First-principles data

Task: estimate the DFT-PBE result for NaSbF6 in R-3.
Answer: bulk modulus B_0 5 GPa

Q: What does DFT-r2SCAN give for KGd5S6 in C2/m?
A: The bulk modulus B_0 is 80 GPa.

Q: What does DFT (LDA) give for rock-salt RbH in Fm-3m?
A: The bulk modulus B_0 is 18 GPa.
In experiments on it, the bulk modulus is 10 GPa (powder, high-pressure X-ray diffraction).

Task: estimate the DFT-PBEsol result for L12 YPt3 in Pm-3m, cubic.
Answer: bulk modulus B_0 198 GPa

Task: estimate the MEAM (force field) result for hcp Y in P63/mmc.
Answer: bulk modulus B_0 45 GPa
As measured, Y (P63/mmc) has a bulk modulus of 41.17 GPa (single crystal, ultrasonic pulse-echo elastic constants of Smith and Gjevre).

Task: estimate the r²SCAN+rVV10 result for Al2 Bi1 O6 Sb1 in P-1, triclinic.
Answer: bulk modulus B_0 50 GPa

Task: estimate the MACE-MPA-0 (machine-learned potential) result for NbSiC2 in P3m1.
Answer: bulk modulus B_0 136 GPa

Task: estimate the DFT-r2SCAN result for Ni3 Pt1 Zn4 in I4/mmm, tetragonal.
Answer: bulk modulus B_0 176 GPa

Task: estimate the DFT-PBEsol result for Ti2RuCu in P4mm.
Answer: bulk modulus B_0 170 GPa

Task: estimate the DFT-PBEsol result for wurtzite CdSe in P63mc.
Answer: bulk modulus B_0 52 GPa
Experimentally, it has a bulk modulus of 54 GPa (polycrystal, 298 K).

Task: estimate the PET-OMat-S (machine-learned potential) result for As2 In5 Sb3 in R3m, rhombohedral.
Answer: bulk modulus B_0 40 GPa

Task: estimate the DFT-PBEsol result for Cu1 Nb2 Ru1 in I4/mmm, tetragonal.
Answer: bulk modulus B_0 218 GPa

Q: What does DFT-PBEsol give for HfZr2TiN4 in P4/mmm?
A: The bulk modulus B_0 is 277 GPa.

Task: estimate the DFT-r2SCAN result for CeOs2 in Fd-3m.
Answer: bulk modulus B_0 220 GPa

Task: estimate the DFT-r2SCAN result for H1 Ir3 Sc1 in Pm-3m, cubic.
Answer: bulk modulus B_0 261 GPa

Task: estimate the r²SCAN+rVV10 result for Li1 Sb1 Zn1 in F-43m, cubic.
Answer: bulk modulus B_0 49 GPa

Q: What does r²SCAN+rVV10 give for Ba2ZnF6 in I4/mmm?
A: The bulk modulus B_0 is 72 GPa.

Q: What does DFT (LDA) give for CdIn2 in Fm-3m?
A: The bulk modulus B_0 is 49 GPa.

Q: What does DFT-PBEsol give for rock-salt CaS in Fm-3m, cubic (biaxially strained by -0.75% in the (001) plane)?
A: The bulk modulus B_0 is 65 GPa.
Experiment gives CaS (oldhamite, Fm-3m) a bulk modulus of 56.7 GPa (isothermal, high-pressure XRD).

Q: What does DFT-PBEsol give for AgPN2 in I-42d?
A: The bulk modulus B_0 is 200 GPa.

Task: estimate the DFT-PBE result for NiAs-type IrSn in P63/mmc.
Answer: bulk modulus B_0 155 GPa

Task: estimate the DFT-PBE result for Ga1 N2 Sc1 in P4/mmm, tetragonal.
Answer: bulk modulus B_0 191 GPa

Q: What does PET-OMAD-S (machine-learned potential) give for ZrCO4 in I41/amd?
A: The bulk modulus B_0 is 215 GPa.

Task: estimate the DFT-PBEsol result for Ni2B in I4/mcm.
Answer: bulk modulus B_0 278 GPa
As measured, it has a bulk modulus of 236.8 GPa (powder, high-pressure X-ray diffraction).